SnO2 in Pbcn was studied in r2SCAN, where its Fröhlich coupling constant α for electrons equals 0.997, its electron-polaron binding energy E$_b$ equals 72 meV, its polaron effective mass m*$_p$ (electron) equals 0.26 m₀, its hole Fröhlich parameter α$_h$ equals 4.70, its hole polaron stabilization energy equals 360 meV and its averaged LO-phonon energy E$_{LO}$ equals 71 meV.
Within r2SCAN+rVV10, CaY$_5$Te$_6$ in #12 is found to have a ρ × λ (worst axis) of 24.5 ×10⁻¹⁶ Ω m².
K$_3$V(O$_2$)$_4$ in #121 was studied in r2SCAN, where its V$_{zz}$(V) equals -9.93 ×10²¹ V/m², its η$_Q$(V) equals 0.00, its magnitude of C$_Q$(V) equals 12.5 MHz and its highest V NQR frequency equals 2.68 MHz.
Ca$_3$SiO in #74 (ε_[100] = -1%, uniaxial) was studied in HSE06, where its calculated bandgap energy equals 0.59 eV. In the lab, unstrained Ca3SiO (Imma) shows a band gap of 0.87 eV (powder, diffuse reflectance).
BaRh$_2$Sn in #59 was studied in r2SCAN, where its ρ × λ (worst axis) equals 87.1 ×10⁻¹⁶ Ω m².
RaPtBr$_6$ in #166 was studied in SOGGA, where its minimum optical phonon frequency ω$_{min}$ at the Γ point (imaginary modes negative) equals -35.30 1/cm.
I4/mmm Mn2Au(001) on R-3m MgAl2Se4(0001), fit 2 was studied in r2SCAN+rVV10, where its minimum distance across the interface d$_{min}$ equals 2.43 Å and its interface dipole Δ equals 0.476 eV.
CaGa$_2$As$_2$ in #166 was studied in r2SCAN+SOC (remark: The undoped crystal's own electrons and holes change the coefficient by 10 μV/K or more up to 10¹⁹ per cm³ at 600 K and up to 10¹⁹ at 900 K, and the second set's often at heavier doping and lower temperature too. Those values hang on the gap, and on giving electrons and holes the same relaxation time. r2SCAN usually makes a gap too narrow. HSE06 gives these bands a gap of 0.38 eV), where its σ$_{aa}$/τ at zero doping and T = 300 K equals 0.026 ×10¹⁸ per Ω m s, its σ$_{aa}$/τ at zero doping and T = 600 K equals 0.39 ×10¹⁸ per Ω m s, its σ$_{aa}$/τ at zero doping and T = 900 K equals 1.4 ×10¹⁸ per Ω m s, its undoped electrical conductivity over relaxation time along the c axis at 600 K equals 1.2 ×10¹⁸ per Ω m s and its undoped electrical conductivity over relaxation time along the c axis at 900 K equals 3.5 ×10¹⁸ per Ω m s.
Within r2SCAN+D3(BJ), Nb2Se9 in C2/c is found to have an effective mass of electrons of 0.84 m₀.
Within r2SCAN+rVV10, FeC$_2$N$_2$S$_2$ in #12 (remark: not the ground state) is found to have an average nearest-neighbor distance for sulfur atoms of 1.641 Å.
AgPSe$_4$ in #2 was studied in r2SCAN+rVV10 shifted to the HSE06 gap, where its refractive index in the long-wavelength limit equals 3.27, its ion-clamped dielectric constant equals 10.7, its refractive index at a wavelength of 589 nm equals 2.98, its static electronic birefringence equals 1.097, its birefringence Δn at 589 nm equals 0.690 and its threshold energy for direct absorption of 1 per micrometer equals 1.13 eV.
Within r2SCAN+rVV10, C$_{16}$H$_{20}$CoN$_{14}$S$_2$ in #2 is found to have a mean Bader charge on cobalt atoms of 1.40 e, a mean Bader charge on carbon atoms of 0.69 e, a mean Bader charge on nitrogen atoms of -1.05 e, a mean Bader charge on hydrogen atoms of 0.10 e and a mean Bader charge on sulfur atoms of 0.15 e.
Within r2SCAN, Pd$_7$In$_5$ in #12 is found to have a ħω_p (intraband, unscreened) of 6.00 eV, a lowest principal unscreened plasma frequency of 5.12 eV, a lowest plasmon excitation energy of 11.00 eV, a quasi-static Q$_{LSPR}$ (−ε$_1$/ε$_2$) at 633 nm of 0.80, a solar absorptance of an opaque sample of 32 % and a visible light transmittance of a 10 nm film of 39 %.
CrSnAsO$_6$ in #102 was studied in r2SCAN+U, where its occupation n_4s per As atom equals 0.7, its normalized first moment of the occupied As 4s projected density of states about the VBM equals -10.45 eV, its occupation n_4p per As atom equals 1.2, its normalized first moment of the occupied As 4p projected density of states about the VBM equals -6.38 eV, its occupation n_2p per O atom equals 5.0 and its normalized first moment of the occupied O 2p projected density of states about the VBM equals -3.53 eV.
LaGeS$_3$ in #14 was studied in r2SCAN, where its phonon free energy F$_{ph}$(50 K) equals 36 meV atom⁻¹, its phonon free energy F$_{ph}$(100 K) equals 32 meV atom⁻¹, its phonon free energy F$_{ph}$(200 K) equals 14 meV atom⁻¹, its phonon free energy F$_{ph}$(298 K) equals -14 meV atom⁻¹, its phonon free energy F$_{ph}$(600 K) equals -143 meV atom⁻¹ and its phonon free energy F$_{ph}$(1000 K) equals -372 meV atom⁻¹.
Li2SiF6 in P321 was studied in r2SCAN, where its Fröhlich coupling constant α for electrons equals 3.94, its electron-polaron binding energy E$_b$ equals 312 meV, its polaron effective mass m*$_p$ (electron) equals 1.7 m₀, its hole Fröhlich parameter α$_h$ equals 17.8 and its averaged LO-phonon energy E$_{LO}$ equals 75 meV.
Within r2SCAN+D4, Cs2Sb2STe3 in P1 is found to have a calculated direct band gap of 1.806 eV.
Within r2SCAN+SOC, electrons in CaLa2O4 in Pnma is found to have a Seebeck coefficient (1e+18 cm⁻³ doping, 300 K) of -521 μV K⁻¹, a Seebeck coefficient (1e+19 cm⁻³ doping, 300 K) of -325 μV K⁻¹ and a Seebeck coefficient (1e+20 cm⁻³ doping, 300 K) of -154 μV K⁻¹.
Within r2SCAN+rVV10, CuPuBr6 in C2/m is found to have an E$_{hull}$ of 41 meV atom⁻¹, a cohesive energy (E$_{coh}$) of 3.20 eV/atom, a density of 5.38 g/cm3 and an E$_{form}$ (SOC) of -1.115 eV/atom.
Within r2SCAN shifted to the HSE06 gap, KTl$_3$Be$_2$F$_8$ in #164 is found to have a refractive index in the long-wavelength limit of 1.67, an ion-clamped dielectric constant of 2.80, a refractive index at a wavelength of 589 nm of 1.70, a static electronic birefringence of 0.003, a birefringence Δn at 589 nm of 0.004 and an Abbe no. of 36.
the tetragonal ZnSnP$_2$(110)/cubic SiGe(110) interface was studied in r2SCAN+rVV10 with dielectric-dependent hybrid r2SCAN band edges (remark: not checked against measurements), where its ΔE$_v$ (ZnSnP$_2$ relative to SiGe) equals -0.64 eV.
The (100) surface of CaYZn4 in Immm (4.4 Å film) was studied in r2SCAN+SOC, where its specific surface energy equals 1.03 J/m^2.
Within r2SCAN, LaRhP in P63/mmc is found to have a formation energy from the elements of -1.38 eV/atom.
Within r2SCAN, CaCoPN in #129 is found to have an occupation n_3d per Co atom of 8.1, an occupied Co 3d band center relative to the Fermi level of -2.31 eV, an occupation n_3p per P atom of 3.2, an occupied P 3p band center relative to the Fermi level of -5.49 eV, an occupation n_2p per N atom of 4.5 and an occupied N 2p band center relative to the Fermi level of -3.77 eV.